First-principles data

* YNiAl4 in Cmcm: the RPA on formation and cohesion (on PBEsol's orbitals) compound formation energy from RPA total energies -0.57 eV per atom; vs experimental value: formation enthalpy -327 kJ/mol (high-temperature direct synthesis calorimetry)
* CsSH in No. 26: the RPA on formation and cohesion (on PBEsol's orbitals) compound formation energy from RPA total energies -0.95 eV per atom, RPA cohesive energy 2.84 eV per atom; vs experimental value: CsSH (Pm-3m): formation enthalpy -263 kJ/mol (298 K)
* D03 SnCu3: the RPA on formation and cohesion (on PBEsol's orbitals) (remark: from white Sn) compound formation energy from RPA total energies -0.03 eV per atom; vs experimental value: SnCu3 (ε): formation enthalpy -33 kJ/mol, or -0.085 eV/atom (298 K)
* Pb2Pt in No. 140: the RPA on formation and cohesion (on PBEsol's orbitals) compound formation energy from RPA total energies -0.19 eV per atom
* SrY2TiO6 in P21: the RPA on formation and cohesion (on PBEsol's orbitals) (remark: from hcp Ti) compound formation energy from RPA total energies -3.53 eV per atom
* B2 NiGa in Pm-3m: the RPA on formation and cohesion (on PBEsol's orbitals) compound formation energy from RPA total energies -0.38 eV per atom; vs experimental value: formation enthalpy -89.81 kJ/mol (powder, 298 K, direct synthesis calorimetry)
* ZnPt3Sc2 in No. 123: the RPA on formation and cohesion (on PBEsol's orbitals) compound formation energy from RPA total energies -1.08 eV per atom
* Ni3Zr2Si in No. 194: the RPA on formation and cohesion (on PBEsol's orbitals) (remark: from hcp Zr) compound formation energy from RPA total energies -0.63 eV per atom
* half-Heusler SnPtZr: the RPA on formation and cohesion (on PBEsol's orbitals) (remark: from hcp Zr and white Sn) compound formation energy from RPA total energies -1.12 eV per atom
* SrSiN2 in I-42d: the RPA on formation and cohesion (on PBEsol's orbitals) compound formation energy from RPA total energies -1.22 eV per atom, RPA cohesive energy 5.09 eV per atom
* InNi2La2 in No. 127: the RPA on formation and cohesion (on PBEsol's orbitals) (remark: from fcc In) compound formation energy from RPA total energies -0.39 eV per atom
* SbAs3 in No. 146: the RPA on formation and cohesion (on PBEsol's orbitals) compound formation energy from RPA total energies 0.05 eV per atom
* NaN3 in C2/m: the RPA on formation and cohesion (on PBEsol's orbitals) compound formation energy from RPA total energies 0.04 eV per atom, RPA cohesive energy 3.83 eV per atom; vs experimental value: NaN3 (R-3m): formation enthalpy 21.3 kJ/mol (at 298 K)
* SnZn2S4 in No. 121: the RPA on formation and cohesion (on PBEsol's orbitals) (remark: from white Sn) compound formation energy from RPA total energies -0.75 eV per atom
* Sr2AuAs in Fm-3m: the RPA on formation and cohesion (on PBEsol's orbitals) (remark: from grey As) compound formation energy from RPA total energies -1.05 eV per atom
* ZrSrN2 in No. 166: the RPA on formation and cohesion (on PBEsol's orbitals) (remark: from hcp Zr) compound formation energy from RPA total energies -1.44 eV per atom
* MoB in No. 62: the RPA on formation and cohesion (on PBEsol's orbitals) compound formation energy from RPA total energies -0.48 eV per atom, RPA cohesive energy 6.43 eV per atom; vs experimental value: MoB (phase not stated): formation enthalpy -88 kJ/mol, or -0.456 eV/atom
* NbNaN2 in No. 166: the RPA on formation and cohesion (on PBEsol's orbitals) compound formation energy from RPA total energies -0.82 eV per atom
* LaPtP in P63/mmc: the RPA on formation and cohesion (on PBEsol's orbitals) compound formation energy from RPA total energies -1.41 eV per atom
* CuAl2-type RhZr2: the RPA on formation and cohesion (on PBEsol's orbitals) (remark: from hcp Zr) compound formation energy from RPA total energies -0.55 eV per atom